DFT results

crystal & space group & case & theory & remark & theoretical band gap [eV] & lab value \\
\hline
delafossite YCuO$_2$ & R$\bar{3}$m & - & HSEsol & - & 3.94 & YCuO2 (phase not stated): optical gap = 3.5 eV \\
rock salt NaBr & Fm$\bar{3}$m & - & HSE06@PBE & - & 5.31 & band gap = 7.7 eV (single crystal) \\
BaNH & Pnma & - & r2SCAN+rVV10 & - & 1.82 & - \\
MgSiN$_2$ & R$\bar{3}$m & - & r2SCANh & - & 5.96 & MgSiN2 (wurtzite-type superstructure, orthorhombic, Pna21): band gap = 5.6 eV (powder, X-ray absorption and emission spectroscopy) \\
BeZnS$_2$ (beryllium zinc sulfide) & P3m1 & -1.5% biaxial strain in the (0001) plane & HSE06@PBE & - & 4.08 & - \\
Ga$_2$NP & Pmc2$_1$ & - & GW (G0W0 from PBE) & - & 0.94 & - \\
Sr$_2$LaTa$_3$O$_{11}$ (strontium lanthanum tantalum oxide) & Immm & - & HSE06 hybrid DFT & - & 4.62 & - \\
cubic SrSnO3 & Pm-3m & - & DFT (PBEsol) & doubtful & 1.26 & SrSnO3 (perovskite, Pnma): optical gap = 4.06 eV \\
KNiPo$_2$ & R$\bar{3}$m & - & r2SCAN meta-GGA & - & 0.00 & - \\
Ca2ReO5(CN) & Pm & - & r2SCAN+rVV10 & - & 3.17 & - \\
Y$_3$Tc$_2$Si$_3$ (yttrium technetium silicide) & Cmcm & - & r2SCAN meta-GGA & - & 0.00 & - \\
Cu3Au-type Pt$_3$Sn & - & at 3 GPa & optB88-vdW & - & 0.00 & - \\
β-BaHf(PO$_4$)$_2$ & - & - & HSE06 hybrid DFT & - & 6.26 & - \\
Sb$_2$GaP$_2$As & I$\bar{4}$m2 & on the lattice of In2GaP2As & DFT (PBEsol) & - & 0.00 & - \\
BiTaOF$_6$ & P2$_1$ & - & HSE06 hybrid DFT & - & 5.95 & - \\
Li$_3$Sb (lithium antimonide) & Fm$\bar{3}$m & -2.25% uniaxial strain along [111], other dimensions held & PBEsol+D3(BJ) & - & 0.67 & unstrained Li3Sb (β, Fm-3m): band gap = 1.25 eV \\